We ran PBEsol on NaInSe2 (space group R-3m) (-3.6% biaxial strain in the (0001) plane, other dimensions held) and found that its calculated band gap is 0.87 eV.
When the (100) surface of rock-salt LuSe is calculated with PBE, the work function is 2.98 eV.
When GeSi3 (space group R3m) ((0001)-plane biaxial strain: +1.5%) is calculated with PBEsol, the lowest ω_opt(Γ) (< 0 if imaginary) is 89.94 cm⁻¹.
When KCd4As3 (space group R-3m) is calculated with r2SCAN+rVV10, the mass per unit volume is 5.73 g/cc, the energy relative to competing phases is -27 meV/atom and the cohesive energy (E_coh) is 2.26 eV atom⁻¹.
When Mg2Hg2In (space group I4mm) is calculated with PBE, the magnetic moment is 0.00 μB/atom.
We ran EAM (force field) on FePtPdNi (space group Pmmm) ((100)-plane biaxial strain: +1.2%) and found that its E_strain is 0.904 meV/atom and its average of the two in-plane principal stresses (tension taken as positive) is 0.843 GPa.
When Ag3AsS3 (space group R3c) is calculated with HSE06, the calculated smallest direct gap is 2.47 eV. Experiment gives it a smallest direct gap of 2.17 eV (optical absorption).
We ran PBE on zinc-blende CdS ((001)-plane biaxial strain: -1%) (remark: doubtful) and found that its total (electronic + ionic) dielectric constant is 10.2. As measured, unstrained CdS (P63mc) has a static permittivity of 9.12.
We ran PBE on RuO2 (space group P42/mnm) and found that its ΔHf is -1.05 eV atom⁻¹. As measured, it has a formation enthalpy of -72.8 kcal/mol (298 K).
When a freestanding sheet of Ti2N2ClBr (space group R3m) (2L) is calculated with PET-OMat-S+D3(BJ) (machine-learned potential), the cleaving energy is 0.36 J/m2.
When Ta3VC2 (space group P3m1) is calculated with PBEsol, the lowest ω_opt(Γ) (< 0 if imaginary) is 73.88 cm⁻¹, the phonon-limited basal-plane resistivity at 300 K is 25.52 μΩ-cm, the ρph(300 K) along c is 24.59 μΩ-cm, the total EPC strength λ is 0.165 and the electron mean free path (EMFP) at 300 K is 13.69 nm.
We ran r2SCAN on BiHg2F5 (space group Pmc21) and found that its atomic volume is 18.7 A^3/atom.
When Tl2SiF6 (space group Fm-3m) is calculated with PBEsol, the lowest ω_opt(Γ) (< 0 if imaginary) is 43.78 cm⁻¹.
We ran PBEsol on Fe8CoNi7 (space group P2/m) and found that its mean density of states in a window of roughly ±0.4 eV centred on EF is 0.892 states/eV per atom, its spin polarization ratio near the Fermi energy is -22.18 % and its highest spin magnetic moment among all atomic sites is 2.534 Bohr magnetons.
When T′-Nd2CuO4 (space group I4/mmm) is calculated with PBE, the modulus of elasticity in shear is 58 GPa and the tensile modulus is 153 GPa.
When a crystal of CdTe grown at anion share 0.8 and a temperature of 1000 °C, with sodium doping of 10^16.75 per cm³ is calculated with VASP (PBEsol with hybrid band edges), the log₁₀ of the free-hole density nh in cm⁻³ is 17.41, the EA − EV is 0.0498 eV, the log10 concentration at the solubility limit (at./cm³) is 20.75 and the supersaturation of the dopant is -0.891 eV.
We ran r2SCAN+D4 on (POBr3)(P4O8) (space group P1) and found that its mass per unit volume is 2.77 g/cc and its energy relative to competing phases is 92 meV/atom.
When BaLuF5 (space group P4/nbm) (gap: HSE06, wavelength: 589, thickness: 500) is calculated with r2SCAN, the calculated Kane energy parameter of the lowest vertical band-to-band transition is 0.00 eV.
We ran r2SCAN+rVV10 on RbNi(SeH)Se (space group Fmm2) and found that its mass per unit volume is 4.66 g/cc, its energy relative to competing phases is 102 meV/atom and its cohesive energy (E_coh) is 3.24 eV atom⁻¹.
We ran PBEsol on AlN (pressurized to 4.5 GPa) and found that its cell parameter a is 3.094 Å, its c-axis lattice parameter is 4.948 Å, its mass per unit volume is 3.318 g/cc, its ⟨dNN⟩ is 1.879 Å, its smallest first-neighbour distance of aluminum is 1.879 Å and its maximum first-shell bond length around aluminum is 1.891 Å. Experiment gives AlN (P63mc) at ambient pressure a = 3.112, c = 4.98 Å. Experiment gives AlN (wurtzite, P63mc) at ambient pressure a density of 3.26 g/cm³ (300 K).
When a freestanding sheet of In2SeS (space group P-3m1) (1-layer) is calculated with SevenNet-0+D3(BJ) (machine-learned potential), the cleaving energy is 0.30 J/m2.
We ran r2SCAN on ScAgSn2 (space group P4/mmm) and found that its mass per unit volume is 7.50 g/cc, its energy relative to competing phases is 55 meV/atom, its cohesive energy (E_coh) is 3.67 eV atom⁻¹ and its D(EF) is 0.44 per eV per atom.
When NiAs-type ScTe (space group P63/mmc) (uniaxial strain ε = +2.4% along [0001]) is calculated with PBEsol, the lowest ω_opt(Γ) (< 0 if imaginary) is 116.6 cm⁻¹, the phonon-limited basal-plane resistivity at 300 K is 55.23 μΩ-cm, the ρph(300 K) along c is 40.63 μΩ-cm, the total EPC strength λ is 0.400 and the electron mean free path (EMFP) at 300 K is 3.712 nm.
When K2Li2TeSe3 (space group P3m1) (at 0.5 GPa) is calculated with WC, the CBM effective mass is 0.32 mₑ.
When Co3Si (space group Fm-3m) (double counting: fixed, kelvin: 600) is calculated with PBEsol+DMFT at 600 K with a fixed double counting, the magnetic-ion share of the DMFT DOS at the gap edge where that share is smaller (0 if gapless or if a wide band sets the gap) is 0.0 %.
When CaY3Mn4Si4 (space group P4mm) is calculated with r2SCAN, the maximum local magnetic moment is 3.62 Bohr magnetons, the saturation magnetization is 0.00 T, the absolute spin polarisation at the Fermi level is 0.0 % and the min(E_non-FM) − EFM is -177 meV per magnetic atom.
We ran HSE06 on K3OBr (space group C2/m) and found that its calculated band gap is 1.88 eV.
When inverse spinel NiIn2S4 (space group Imma) is calculated with PBE, the ΔHf is -0.45 eV atom⁻¹.
We ran PBEsol on Cs2PdC2 (space group P-3m1) and found that its lowest ω_opt(Γ) (< 0 if imaginary) is 26.11 cm⁻¹, its average high-frequency dielectric constant is 5.462, its lattice thermal conductivity (κxx + κyy + κzz)/3 at 300 K is 5.507 W/(m·K), its phonon thermal conductivity κph in the plane normal to c at 300 K is 1.138 W/(m·K), its lattice thermal conductivity in the c direction at 300 K is 14.24 W/(m·K) and its isotropic average of the lattice thermal conductivity tensor at 300 K in the absence of isotopic disorder is 5.611 W/(m·K).
When RaMgAcTaO6 (space group P42/mmc) is calculated with r2SCAN, the magnetic moment is 0.00 μB/atom.
We ran r2SCAN+rVV10 with independent particles and HSE06's gap, where absorption reaches 1 per μm on RbGeBr3 (space group R3m) and found that its photon energy at which the absorption coefficient reaches 1 μm⁻¹ is 1.36 eV.
We ran r2SCAN on TiNbB4 (space group P6/mmm) and found that its bulk modulus K is 278 GPa.